DFT results

Task: estimate the DFT (r2SCAN) result for SrCa2Zn in P4mm (remark: metallic, and in good metals electrons carry most of the heat).
Answer: bulk over shear modulus 1.53, longitudinal sound speed 3.84 km/s, transverse sound speed 2.27 km/s, mean sound speed 2.51 km/s, Debye temperature 226 K and minimum lattice thermal conductivity 0.43 W/(m K)

Q: What does DFT (r2SCAN) give for La2Ni2Sn in P4/mbm, #127 (remark: metallic, and in good metals electrons carry most of the heat)?
A: The bulk over shear modulus is 2.81, the longitudinal sound speed is 3.70 km/s, the transverse sound speed is 1.82 km/s, the mean sound speed is 2.04 km/s, the Debye temperature is 216 K and the minimum lattice thermal conductivity is 0.51 W/(m K).

Q: What does r²SCAN+rVV10 give for C11H9F2NO3 in P2_1, #4?
A: The bulk over shear modulus is 2.73, the longitudinal sound speed is 3.61 km/s, the transverse sound speed is 1.79 km/s, the mean sound speed is 2.01 km/s, the Debye temperature is 283 K and the minimum lattice thermal conductivity is 0.89 W/(m K).

Q: What does DFT (r2SCAN) give for LiGeBS4 in I-4?
A: The bulk over shear modulus is 1.79, the longitudinal sound speed is 5.48 km/s, the transverse sound speed is 3.10 km/s, the mean sound speed is 3.45 km/s, the Debye temperature is 384 K and the minimum lattice thermal conductivity is 0.91 W/(m K).

Task: estimate the DFT (r2SCAN) result for Na2NpPuN4 in P2/m.
Answer: bulk over shear modulus 2.14, longitudinal sound speed 4.35 km/s, transverse sound speed 2.33 km/s, mean sound speed 2.60 km/s, Debye temperature 316 K and minimum lattice thermal conductivity 0.83 W/(m K)

Q: What does DFT (r2SCAN) give for Mg2ZrZn4 in Immm (remark: metallic, and in good metals electrons carry most of the heat)?
A: The bulk over shear modulus is 1.91, the longitudinal sound speed is 4.87 km/s, the transverse sound speed is 2.70 km/s, the mean sound speed is 3.01 km/s, the Debye temperature is 346 K and the minimum lattice thermal conductivity is 0.85 W/(m K).

Q: What does DFT (r2SCAN) give for Ba2YPdO6 in Fm-3m (remark: metallic, and in good metals electrons carry most of the heat)?
A: The bulk over shear modulus is 1.88, the longitudinal sound speed is 6.10 km/s, the transverse sound speed is 3.41 km/s, the mean sound speed is 3.79 km/s, the Debye temperature is 463 K and the minimum lattice thermal conductivity is 1.2 W/(m K).

Q: What does r²SCAN+rVV10 give for BaAgP in P-6m2, #187?
A: The bulk over shear modulus is 1.67, the longitudinal sound speed is 4.22 km/s, the transverse sound speed is 2.43 km/s, the mean sound speed is 2.70 km/s, the Debye temperature is 272 K and the minimum lattice thermal conductivity is 0.58 W/(m K).

Task: estimate the r²SCAN+rVV10 result for CuC3N7H4 in P-1, #2.
Answer: bulk over shear modulus 2.51, longitudinal sound speed 3.74 km/s, transverse sound speed 1.91 km/s, mean sound speed 2.14 km/s, Debye temperature 287 K and minimum lattice thermal conductivity 0.86 W/(m K)

Q: What does DFT (r2SCAN) give for Sr3ScIn4 in P4/mmm, #123 (remark: metallic, and in good metals electrons carry most of the heat)?
A: The bulk over shear modulus is 1.75, the longitudinal sound speed is 3.55 km/s, the transverse sound speed is 2.02 km/s, the mean sound speed is 2.25 km/s, the Debye temperature is 215 K and the minimum lattice thermal conductivity is 0.44 W/(m K).

Task: estimate the r²SCAN+rVV10 result for Rh4InBi12 in Im-3, #204 (remark: metallic, and in good metals electrons carry most of the heat).
Answer: bulk over shear modulus 2.21, longitudinal sound speed 3.47 km/s, transverse sound speed 1.84 km/s, mean sound speed 2.06 km/s, Debye temperature 205 K and minimum lattice thermal conductivity 0.44 W/(m K)

Q: What does DFT (r2SCAN) give for pyrochlore La2Ti2O7 in Fd-3m, #227?
A: The bulk over shear modulus is 2.00, the longitudinal sound speed is 7.44 km/s, the transverse sound speed is 4.07 km/s, the mean sound speed is 4.54 km/s, the Debye temperature is 577 K and the minimum lattice thermal conductivity is 1.6 W/(m K).

Task: estimate the DFT (r2SCAN) result for BaSrCa4 in F-43m, #216 (remark: metallic, and in good metals electrons carry most of the heat).
Answer: bulk over shear modulus 1.47, longitudinal sound speed 3.69 km/s, transverse sound speed 2.20 km/s, mean sound speed 2.43 km/s, Debye temperature 195 K and minimum lattice thermal conductivity 0.33 W/(m K)

Q: What does DFT (r2SCAN) give for CaZn2Sn2 in C2/m (remark: metallic, and in good metals electrons carry most of the heat)?
A: The bulk over shear modulus is 1.83, the longitudinal sound speed is 4.06 km/s, the transverse sound speed is 2.28 km/s, the mean sound speed is 2.54 km/s, the Debye temperature is 264 K and the minimum lattice thermal conductivity is 0.59 W/(m K).

Task: estimate the DFT (r2SCAN) result for LaMg3Ag2 in P6/mmm, #191 (remark: metallic, and in good metals electrons carry most of the heat).
Answer: bulk over shear modulus 2.34, longitudinal sound speed 4.05 km/s, transverse sound speed 2.12 km/s, mean sound speed 2.37 km/s, Debye temperature 247 K and minimum lattice thermal conductivity 0.57 W/(m K)

Q: What does r²SCAN+rVV10 give for VW4Se10 in R3m?
A: The bulk over shear modulus is 1.49, the longitudinal sound speed is 3.35 km/s, the transverse sound speed is 2.00 km/s, the mean sound speed is 2.21 km/s, the Debye temperature is 240 K and the minimum lattice thermal conductivity is 0.54 W/(m K).

Task: estimate the r²SCAN+rVV10 result for Zn2SnSb2 in I4cm (remark: metallic, and in good metals electrons carry most of the heat).
Answer: bulk over shear modulus 2.16, longitudinal sound speed 3.63 km/s, transverse sound speed 1.94 km/s, mean sound speed 2.17 km/s, Debye temperature 221 K and minimum lattice thermal conductivity 0.49 W/(m K)

Task: estimate the DFT (r2SCAN) result for Y6Mg23Bi in Fm-3m, #225 (remark: metallic, and in good metals electrons carry most of the heat).
Answer: bulk over shear modulus 2.13, longitudinal sound speed 4.96 km/s, transverse sound speed 2.67 km/s, mean sound speed 2.98 km/s, Debye temperature 304 K and minimum lattice thermal conductivity 0.67 W/(m K)

Task: estimate the r²SCAN+rVV10 result for C9H15NO2 in P1, #1.
Answer: bulk over shear modulus 2.55, longitudinal sound speed 3.77 km/s, transverse sound speed 1.91 km/s, mean sound speed 2.15 km/s, Debye temperature 317 K and minimum lattice thermal conductivity 1.0 W/(m K)

Q: What does DFT (r2SCAN) give for CrFeAl2 in Fm-3m, #225 (remark: metallic, and in good metals electrons carry most of the heat)?
A: The bulk over shear modulus is 1.32, the longitudinal sound speed is 6.99 km/s, the transverse sound speed is 4.29 km/s, the mean sound speed is 4.73 km/s, the Debye temperature is 601 K and the minimum lattice thermal conductivity is 1.6 W/(m K).

Q: What does DFT (r2SCAN) give for BaNiIn4 in Cmcm, #63 (remark: metallic, and in good metals electrons carry most of the heat)?
A: The bulk over shear modulus is 1.62, the longitudinal sound speed is 3.57 km/s, the transverse sound speed is 2.08 km/s, the mean sound speed is 2.30 km/s, the Debye temperature is 235 K and the minimum lattice thermal conductivity is 0.50 W/(m K).

Q: What does DFT (r2SCAN) give for SrTiRhP2 in I-4m2 (remark: metallic, and in good metals electrons carry most of the heat)?
A: The bulk over shear modulus is 2.64, the longitudinal sound speed is 4.88 km/s, the transverse sound speed is 2.45 km/s, the mean sound speed is 2.75 km/s, the Debye temperature is 304 K and the minimum lattice thermal conductivity is 0.75 W/(m K).

Q: What does DFT (r2SCAN) give for ZnMn2S4 in Fd-3m, #227 (remark: metallic, and in good metals electrons carry most of the heat)?
A: The bulk over shear modulus is 4.82, the longitudinal sound speed is 5.22 km/s, the transverse sound speed is 2.10 km/s, the mean sound speed is 2.38 km/s, the Debye temperature is 268 K and the minimum lattice thermal conductivity is 0.75 W/(m K).

Task: estimate the DFT (r2SCAN) result for LaPt2Si in Cmcm, #63 (remark: metallic, and in good metals electrons carry most of the heat).
Answer: bulk over shear modulus 4.42, longitudinal sound speed 3.88 km/s, transverse sound speed 1.62 km/s, mean sound speed 1.83 km/s, Debye temperature 201 K and minimum lattice thermal conductivity 0.54 W/(m K)
Experiment gives it a Debye temperature of 225 K (polycrystal, calorimetric, low-temperature specific heat).

Q: What does r²SCAN+U give for MnAlO3 in P-1, #2?
A: The bulk over shear modulus is 1.86, the longitudinal sound speed is 8.89 km/s, the transverse sound speed is 4.97 km/s, the mean sound speed is 5.54 km/s, the Debye temperature is 781 K and the minimum lattice thermal conductivity is 2.4 W/(m K).

Q: What does DFT (r2SCAN) give for Tm2Co2Al in Immm, #71 (remark: metallic, and in good metals electrons carry most of the heat)?
A: The bulk over shear modulus is 2.55, the longitudinal sound speed is 3.97 km/s, the transverse sound speed is 2.01 km/s, the mean sound speed is 2.26 km/s, the Debye temperature is 257 K and the minimum lattice thermal conductivity is 0.65 W/(m K).

Task: estimate the DFT (r2SCAN) result for BaSrV4N8 in P-31m, #162.
Answer: bulk over shear modulus 2.01, longitudinal sound speed 6.03 km/s, transverse sound speed 3.30 km/s, mean sound speed 3.68 km/s, Debye temperature 446 K and minimum lattice thermal conductivity 1.2 W/(m K)

Q: What does DFT (r2SCAN) give for Ca2NiGe3 in Fmmm (remark: metallic, and in good metals electrons carry most of the heat)?
A: The bulk over shear modulus is 1.54, the longitudinal sound speed is 5.14 km/s, the transverse sound speed is 3.03 km/s, the mean sound speed is 3.36 km/s, the Debye temperature is 362 K and the minimum lattice thermal conductivity is 0.82 W/(m K).

Task: estimate the DFT (r2SCAN) result for ZnSiTeO6 in P-31c, #163.
Answer: bulk over shear modulus 2.14, longitudinal sound speed 6.84 km/s, transverse sound speed 3.67 km/s, mean sound speed 4.10 km/s, Debye temperature 562 K and minimum lattice thermal conductivity 1.7 W/(m K)

Q: What does r²SCAN+rVV10 give for KSrPS4 in Pnma?
A: The bulk over shear modulus is 3.30, the longitudinal sound speed is 3.50 km/s, the transverse sound speed is 1.63 km/s, the mean sound speed is 1.83 km/s, the Debye temperature is 185 K and the minimum lattice thermal conductivity is 0.43 W/(m K).

Task: estimate the DFT (r2SCAN) result for Ba2ZnIn4Ge3 in P-4m2, #115 (remark: metallic, and in good metals electrons carry most of the heat).
Answer: bulk over shear modulus 2.77, longitudinal sound speed 3.29 km/s, transverse sound speed 1.63 km/s, mean sound speed 1.82 km/s, Debye temperature 182 K and minimum lattice thermal conductivity 0.41 W/(m K)

Task: estimate the DFT (r2SCAN) result for YFeB14 in Imma, #74 (remark: metallic, and in good metals electrons carry most of the heat).
Answer: bulk over shear modulus 1.11, longitudinal sound speed 11.1 km/s, transverse sound speed 7.08 km/s, mean sound speed 7.78 km/s, Debye temperature 1159 K and minimum lattice thermal conductivity 3.5 W/(m K)